First-principles data

r2SCAN with HSE06 band edges gives the NbO/AlGaAs2(001) interface (remark: this method failed its lab check) a φ_Bn of 1.03 eV and a φ_Bp of 0.71 eV.

r2SCAN+rVV10 with HSE06 band edges gives Ni(111) on Sr-terminated SrZrO3(010) a φ_Bn of 2.09 eV.

r2SCAN gives the cubic LiCo2Si(110) surface (space group Fm-3m, no. 225) (nonmagnetic calculation) a workfunction of 3.87 eV.

strained cells' levels (r2SCAN, without spin-orbit coupling) predicts that MgCd2ZnSb4 (space group P21) (temperature: 600, bands: hse06, carriers: electrons, doping: 19) has an electron deformation potential of 1.9 eV.

r2SCAN predicts that triclinic LaNiIrO6 (space group P1, no. 1) (remark: the magnetic order is undecided) has a total magnetic moment per atom of 0.00 μ_B/atom.

PBEsol+SOC predicts that tetragonal V2MnRu2Ir (space group I4/mmm, no. 139) (remark: not the ground state) has an average DOS within approximately ±0.4 eV of the Fermi level of 1.099 states/eV per atom, a max. atomic spin moment m_s of 3.497 μB and a magnitude of the largest atomic orbital magnetic moment of 0.036 μB.

r2SCAN predicts that monoclinic Sc3Pd2Ge4 (space group C2/m, no. 12) has an elastic constant C46 of 0.7 GPa.

r2SCAN with HSE06 band edges gives a Bi-site vacancy in monoclinic Bi5O7(NO3) (space group P2_1/c, no. 14) (Wyckoff position 4e at (0.3, 0.56, 0.41)) a trap level E_t − E_v (2+/+) of 0.96 eV, a trap depth E_c − E_t (2+/+) of 2.95 eV, a trap level E_t − E_v (+/0) of 1.12 eV, a trap depth E_c − E_t (+/0) of 2.80 eV, a trap level E_t − E_v (0/−) of 1.67 eV and a trap depth E_c − E_t (0/−) of 2.25 eV.

HSE06 gives the (20-1) surface of KNiGa2(PO4)3·2H2O (space group C2/c) (ending in O over O, O and O, from the bulk band edges) a surface EA of 2.72 eV.

AM05 predicts that a neutral Ru vacancy (8-fold site) in TiTaRu2 (space group Cmmm) (24-atom cell, from the pure elements) (remark: doubtful: it includes the strain energy of another functional's geometry) has a formation energy E_f of 1.99 eV.

r2SCAN predicts that tetragonal Ni2Pd5 (space group I4/mmm, no. 139) has a Ni–Ni nearest-neighbor distance of 2.39 Å, a shortest Ni–Pd distance of 2.60 Å and a Pd–Pd nearest-neighbor distance of 2.73 Å.

r2SCAN gives Cs2TlCu2F7 (space group I4/mmm) an atomic volume of 16.7 Å³/atom.

HSE06 predicts that monoclinic Sn4CO (space group P2/m, no. 10) has a lowest Γ-point phonon frequency excluding acoustic modes (imaginary reported as negative) of -193.0 cm⁻¹.

r2SCAN gives trigonal Fe2Al (space group P-3m1, no. 164) a total magnetic moment per atom of 1.60 μ_B/atom.

r2SCAN+rVV10 with HSE06 band edges gives Se(10-10)/SrTiO3(110) a VBO (Se − SrTiO3) of 1.76 eV and a CBO (Se − SrTiO3) of -0.00163 eV.

DSH gives tetragonal ZrO2 (space group P4_2/nmc, no. 137) (+2.25% shear deformation between [100] and [001]) a computed E_g of 6.57 eV. In the lab, unstrained ZrO2 (tetragonal, P42/nmc) shows a band gap of 5.8 eV.

r2SCAN gives Nb2PtZn3 (space group P63/mmc) a real part ε_1 of the complex permittivity for 633 nm light of -3.0 and an imaginary part of the relative permittivity at 633 nm of 21.

r2SCAN+rVV10 predicts that amorphous Hf54Sc46 oxide (remark: a learned potential made the glass) has a minimum thermal conductivity at 300 K (Cahill-Pohl model) of 1.0 W/(m·K), a high-temperature limit of the Cahill-Pohl minimum thermal conductivity of 1.2 W/(m·K), a longitudinal acoustic (LA) sound velocity v_LA of 5.49 km s⁻¹ and a shear wave velocity of 2.91 km s⁻¹.

r2SCAN+D3(BJ) gives orthorhombic Se (space group C222_1, no. 20) an atomic volume of 29.4 Å³/atom. Experimentally, Se (P21/c) has a volume of 29.81 Å³/atom (299 K, diffraction).

r2SCAN predicts that tetragonal TaNbCrFe (space group P4mm, no. 99) has a total magnetic moment per atom of 0.27 μ_B/atom.

r2SCAN gives CoIrP (space group F-43m) an atomic volume of 12.8 Å³/atom.

G₀W₀@r2SCAN predicts that scheelite-type HfSiO4 (space group I4_1/a, no. 88) (start: r²SCAN) has a smallest vertical quasi-particle gap at the G₀W₀ level with an r²SCAN reference of 7.71 eV and a direct QP gap minus fundamental QP gap (G_0W_0 from r2SCAN) of 0.16 eV.

TASK gives rhombohedral Cu2SnCl6 (space group R3, no. 146) an electron band mass of 0.73 m_e.

r2SCAN predicts that orthorhombic TaNbC (space group Fmmm, no. 69) (remark: without LO-TO splitting) has a highest optical phonon frequency at Γ of 518 cm⁻¹.